DFT results

When ThFe2P2 [I4/mmm, no. 139] is calculated with r2SCAN, the magnetic moment per atom is 0.0 μB/atom.
In the lab, SiO2 (α-tridymite) shows a formation enthalpy of -909.06 kJ/mol (298 K). When beta-cristobalite SiO2 [I-42d, no. 122] is calculated with MACE-MPA-0 (machine-learned potential), the ΔH_f is -3.0 eV per atom.
When TiOS [P213, no. 198] (cell parameters taken from ZrOS) is calculated with PBEsol, the computed electronic band gap is 1.5 eV.
When SrLa3Te2 [I4mm, no. 107] is calculated with PBEsol with the coupling to phonons, the electronic specific heat coefficient γ is 20.23 mJ/(mol K²).
When Rb2ZrV2O8 [P-3, no. 147] is calculated with r2SCAN, averaged at 300 K, the direction-averaged hole mass is 14.86 m_0.
We ran HSE06 on Li2ZnTiO4 [I-42m, no. 121] and found that its ΔH_f is -2.4 eV per atom.
We ran r2SCAN+rVV10 on CsKSn2 [C2/c] and found that its computed electronic band gap is 1.0 eV.
When B2NP [I-42d, no. 122] is calculated with GFN1-xTB (tight binding), the bulk modulus is 243 GPa.
When unstrained LaIrSi3 (I4mm) is measured, the volume is 18.04 Å³/atom (diffraction). We ran PW91 on LaIrSi3 [I4mm, no. 107] (under biaxial strain of +2% in the (001) plane) and found that its average volume per atom is 19 Å^3/atom.
We ran the Bethe-Salpeter equation (on r2SCAN's bands) on Ba3O2(CN2) [P-3m1, no. 164] and found that its lowest singlet exciton binding energy from the Bethe–Salpeter equation is 0.502 eV and its energy of the lowest singlet exciton relative to the lowest triplet is 42.8 meV.
When Sr3Fe4O7 [Cmmm, no. 65] (double counting: following, kelvin: 600) is calculated with PBEsol+DMFT at 600 K, the magnetic-ion contribution to the states at the poorer edge of that gap is 69 %.
We ran PBE on LuPd2Si [Pnma, no. 62] and found that its ΔH_f is -1.0 eV per atom.
When Na7NbSiS8 [P-4] is calculated with r2SCAN, the volumetric mass density is 2.26 g cm⁻³ and the cohesive energy per atom is 3.73 eV per atom.
We ran isotropic Eliashberg theory in PBEsol on ScRh3H2 [R3m] and found that its isotropic Migdal–Eliashberg critical temperature is 0.0 K.
When LiGe2O3(OH)3 [Cm] is calculated with r2SCAN+rVV10, at 0 K, by one route, the spontaneous polarisation is 40.5 μC cm⁻².
When the (11-20) face of Cd2SeTe [P3m1, no. 156] (4.4 Å thick) is calculated with HSE06+D3(BJ), the computed lowest direct band-gap energy E_dir is 3.092 eV.